{"formula": "IrAuSn4", "sg": "P4/mmm", "xc": "PET-OMat-S (machine-learned potential)", "remark": "without LO-TO splitting", "top optical phonon [cm-1]": 152}
{"formula": "LaIrZn", "sg": "P-6m2", "case": "+2.4% uniaxial strain along [1-100], other dimensions held", "xc": "PBEsol", "remark": "without LO-TO splitting", "top optical phonon [cm-1]": 211}
{"formula": "RhPS4", "sg": "P-1", "xc": "r2SCAN+rVV10", "remark": "without LO-TO splitting", "top optical phonon [cm-1]": 636}
{"formula": "hexagonal ZrO", "xc": "PBEsol", "remark": "without LO-TO splitting", "top optical phonon [cm-1]": 534}
{"formula": "ordered Hg0.5Zn0.5Se", "sg": "I-42d", "xc": "r2SCAN+rVV10", "remark": "without LO-TO splitting", "top optical phonon [cm-1]": 222}
{"formula": "Tb2S3", "sg": "Pnma", "xc": "r2SCAN", "remark": "without LO-TO splitting", "top optical phonon [cm-1]": 342}
{"formula": "MoSi4C5", "sg": "P3m1", "xc": "GFN1-xTB (tight binding)", "remark": "without LO-TO splitting", "top optical phonon [cm-1]": 768}
{"formula": "Mo3Co2Ni", "sg": "P-6m2", "xc": "r2SCAN", "remark": "without LO-TO splitting", "top optical phonon [cm-1]": 234}
{"formula": "MoPd2", "sg": "Immm", "xc": "r2SCAN", "remark": "without LO-TO splitting", "top optical phonon [cm-1]": 213}
{"formula": "Cd2SbCl", "sg": "R3m", "xc": "r2SCAN", "remark": "without LO-TO splitting", "top optical phonon [cm-1]": 177}
{"formula": "HfO2", "sg": "C2/m", "experiment": "HfO2 (P21/c): highest zone-centre phonon 773 cm⁻¹ (Raman scattering)", "xc": "HSE06", "remark": "without LO-TO splitting", "top optical phonon [cm-1]": 796}
{"formula": "MnCo3Ga4", "sg": "P4/mmm", "xc": "r2SCAN", "remark": "doubtful: the cells may be in different spin or electronic states, so their differences needn't come from the stated change; without LO-TO splitting", "top optical phonon [cm-1]": 253}
{"formula": "Au2AgSn3In2", "sg": "C222", "case": "on the lattice of Au2Ni3AgIn2", "xc": "PBEsol", "remark": "without LO-TO splitting", "top optical phonon [cm-1]": 293}
{"formula": "K2Sn2Se5", "sg": "C2/c", "xc": "r2SCAN+rVV10", "remark": "without LO-TO splitting", "top optical phonon [cm-1]": 247}
{"formula": "Ca2La4Sn2PN", "sg": "I4/mmm", "xc": "r2SCAN", "remark": "without LO-TO splitting", "top optical phonon [cm-1]": 354}
{"formula": "RbNaAuAs", "sg": "Ama2", "xc": "r2SCAN", "remark": "without LO-TO splitting", "top optical phonon [cm-1]": 215}